[r2SCAN] orthorhombic Mn2 Os3 Si1 (Immm, #71) (remark: the magnetic order is undecided): max. atomic moment = 3.45 μB, magnetization = 0.00 T, absolute value of the spin polarization at E_F = 0.00 %, FM stabilisation energy against the most favourable competing order = -2 meV per magnetic atom
[r2SCAN] spinel Cu2GeO4 (I41/amd): max. atomic moment = 0.67 μB, magnetization = 0.00 T, FM stabilisation energy against the most favourable competing order = -22 meV per magnetic atom; vs experiment: ordered moment 0.89 μB (for Cu, 2 K, neutron powder diffraction)
[r2SCAN] trigonal O30 Ti7 W6 (P3, #143) (remark: the magnetic order is undecided): max. atomic moment = 0.40 μB, magnetization = 0.04 T, absolute value of the spin polarization at E_F = 31 %, FM stabilisation energy against the most favourable competing order = 0.0 meV per magnetic atom
[r2SCAN] BeTiBO4 (Pnma) (remark: the magnetic order is undecided): max. atomic moment = 0.70 μB, magnetization = 0.20 T, FM stabilisation energy against the most favourable competing order = 1 meV per magnetic atom
[r2SCAN] tetragonal Ca1 N2 Na1 Ni2 (P42/nnm, #134) (remark: the magnetic order is undecided): max. atomic moment = 0.18 μB, magnetization = 0.00 T, absolute value of the spin polarization at E_F = 0.00 %, FM stabilisation energy against the most favourable competing order = -1 meV per magnetic atom
[r2SCAN] monoclinic Ga7 Gd24 O48 Sb1 (Cm, #8) (remark: the magnetic order is undecided): max. atomic moment = 6.86 μB, magnetization = 0.00 T, FM stabilisation energy against the most favourable competing order = -3 meV per magnetic atom
[r2SCAN+U] RhVOF4 (Cc) (remark: the magnetic order is undecided): max. atomic moment = 1.51 μB, magnetization = 0.29 T, FM stabilisation energy against the most favourable competing order = 0.0 meV per magnetic atom
[r2SCAN+U] SrErCuFeO5 (P4mm) (remark: 4f moments left out): max. atomic moment = 3.72 μB, magnetization = 0.00 T, FM stabilisation energy against the most favourable competing order = -128 meV per magnetic atom
[r2SCAN] tetragonal Co3 Fe2 Mn1 (P4/mmm, #123): max. atomic moment = 3.34 μB, magnetization = 2.363 T, absolute value of the spin polarization at E_F = 78 %, FM stabilisation energy against the most favourable competing order = 183 meV per magnetic atom
[r2SCAN] monoclinic Ga1 O2 Sr3 (C2/m, #12) (remark: the magnetic order is undecided): max. atomic moment = 0.03 μB, magnetization = 0.01 T, absolute value of the spin polarization at E_F = 12 %
[r2SCAN] RbFe2Te3 (Cmcm): max. atomic moment = 3.23 μB, magnetization = 0.00 T, FM stabilisation energy against the most favourable competing order = -336 meV per magnetic atom
[r2SCAN+U] monoclinic O8 Sr1 V3 (C2/m, #12) (remark: the magnetic order is undecided): max. atomic moment = 0.77 μB, magnetization = 0.07 T, FM stabilisation energy against the most favourable competing order = 0.0 meV per magnetic atom
[r2SCAN+U] MnP4O11 (P-1) (remark: the magnetic order is undecided): max. atomic moment = 4.27 μB, magnetization = 0.00 T, FM stabilisation energy against the most favourable competing order = 0.0 meV per magnetic atom
[r2SCAN] tetragonal Mn1 N2 Sm2 (I4/mmm, #139) (remark: 4f moments left out): max. atomic moment = 3.13 μB, magnetization = 0.00 T, absolute value of the spin polarization at E_F = 0.00 %, FM stabilisation energy against the most favourable competing order = -29 meV per magnetic atom
[r2SCAN] tetragonal Fe5 Ni4 (I4/mmm, #139): max. atomic moment = 3.00 μB, magnetization = 1.95 T, absolute value of the spin polarization at E_F = 32 %, FM stabilisation energy against the most favourable competing order = 103 meV per magnetic atom
[r2SCAN] Ni12Au7Ga4 (C2/m) (remark: the magnetic order is undecided): max. atomic moment = 0.42 μB, magnetization = 0.14 T, absolute value of the spin polarization at E_F = 40 %, FM stabilisation energy against the most favourable competing order = 0.0 meV per magnetic atom
[r2SCAN] Ta6MnAl6 (R-3m): max. atomic moment = 3.00 μB, magnetization = 0.00 T, absolute value of the spin polarization at E_F = 0.00 %, FM stabilisation energy against the most favourable competing order = -89 meV per magnetic atom
[r2SCAN] MgFe2Ir2 (P4/nmm): max. atomic moment = 3.41 μB, magnetization = 1.30 T, absolute value of the spin polarization at E_F = 29 %, FM stabilisation energy against the most favourable competing order = 8 meV per magnetic atom
[r2SCAN] tetragonal In1 Mn2 Pd4 Sb1 (P4/mmm, #123): max. atomic moment = 4.24 μB, magnetization = 0.79 T, absolute value of the spin polarization at E_F = 12 %
[r2SCAN+U+rVV10] FeScW2O6F6 (R3): max. atomic moment = 4.05 μB, magnetization = 0.00 T, FM stabilisation energy against the most favourable competing order = -7 meV per magnetic atom
[r2SCAN+U] Ca4Ni3Sc(P2O7)4 (P1) (remark: the magnetic order is undecided): max. atomic moment = 1.74 μB, magnetization = 0.07 T, FM stabilisation energy against the most favourable competing order = -1 meV per magnetic atom
[r2SCAN] La2Ni7 (R-3m) (remark: the magnetic order is undecided): max. atomic moment = 0.46 μB, magnetization = 0.12 T, absolute value of the spin polarization at E_F = 42 %, FM stabilisation energy against the most favourable competing order = 1 meV per magnetic atom; vs experiment: La2Ni7 (P63/mmc): saturation moment per atom 0.06778 μB (polycrystal, in a saturating field, 5 K, magnetisation to 9 T); La2Ni7 (hexagonal Ce2Ni7 type, P63/mmc): ordered moment 0.08 μB (powder, for Ni, magnetization curves)
[PBEsol] hexagonal As1 C1 Cr2 (P63/mmc, #194) (remark: the magnetic order is undecided): max. atomic moment = 0.45 μB, magnetization = 0.27 T, absolute value of the spin polarization at E_F = 28 %, FM stabilisation energy against the most favourable competing order = 1 meV per magnetic atom
[r2SCAN] cubic Al1 Gd3 O1 (Pm-3m, #221): max. atomic moment = 7.02 μB, magnetization = 0.00 T, absolute value of the spin polarization at E_F = 0.00 %, FM stabilisation energy against the most favourable competing order = -17 meV per magnetic atom